compound; symmetry; case; functional; remark; result; measured
Sc3InO6; R3; -; TASK; -; calculated band gap 5.7 eV; -
V9S8; P1; at 300 K; DFT-r2SCAN; -; "median mean free path of heat carriers 63 nm; median vg (heat carriers) 3.3 km/s; thermal-conductivity-weighted median phonon lifetime 17 ps"; -
L12 CoNi3; Pm-3m; -; DFT-r2SCAN; -; "mean Bader charge on cobalt atoms 0.22 e; mean Bader charge on nickel atoms -0.07 e"; -
triclinic CuWO4; P-1; -; DFT-PBEsol; not the ground state; lowest zone-center optical phonon frequency (negative if imaginary) 88.14 cm^-1; -
In2Al3As3Sb2; Imm2; -; DFT-r2SCAN; -; harmonic average of the effective mass of holes over crystal directions 0.172 m0; -
cesium hexafluorozirconate; P-3m1; -; DFT-r2SCAN; -; "vibrational free energy at 50 K 37 meV per atom; vibrational free energy at 100 K 31 meV per atom; vibrational free energy at 200 K 9 meV per atom; vibrational free energy at 298 K -23 meV per atom; vibrational free energy at 600 K -162 meV per atom; vibrational free energy at 1000 K -405 meV per atom"; -
ScF3; Pm-3m; -; r2SCANh; -; calculated smallest direct gap 8.76 eV; -
Nb11O13; P4/mmm; -; DFT-r2SCAN; -; "volumetric mass density 6.89 g/cm^3; decomposition energy (negative if stable) 24 meV per atom; cohesive energy per atom 6.83 eV per atom; total density of states (TDOS) at EF 0.19 per eV per atom"; -
GeO2; C2221; -; r2SCAN shifted to the HSE06 gap; -; "refractive index in the long-wavelength limit 1.59; ion-clamped dielectric constant 2.51; index of refraction at 589 nm 1.60; Δn (long-wavelength limit) 0.005; optical anisotropy Δn (589 nm) 0.004; reciprocal dispersive power 51"; "GeO2 (P42/mnm): electronic permittivity 4.4 (along c); GeO2 (amorphous): refractive index 1.6; GeO2 (hexagonal, P3121): size of the birefringence 0.04"
tungsten tetraboride; P63/mmc; neutral vacant tungsten site, 40-atom cell, W-rich; DFT-PBEsol; -; formation enthalpy 6.1 eV; -
La2Pt2Ge3; P21/m; silicon substitutional on germanium (3-fold site), 1 in 12; PET-OMat-S (machine-learned potential); -; ΔE_sub -0.3 eV; -
Pd9Ni2Au; P4/mmm; -; AM05+SOC; -; "electronic DOS in a window of about ±0.4 eV centered on the Fermi energy 1.504 states/eV per atom; maximum spin magnetic moment on a single atom 0.814 μB; largest orbital moment magnitude on any atom 0.111 μB"; -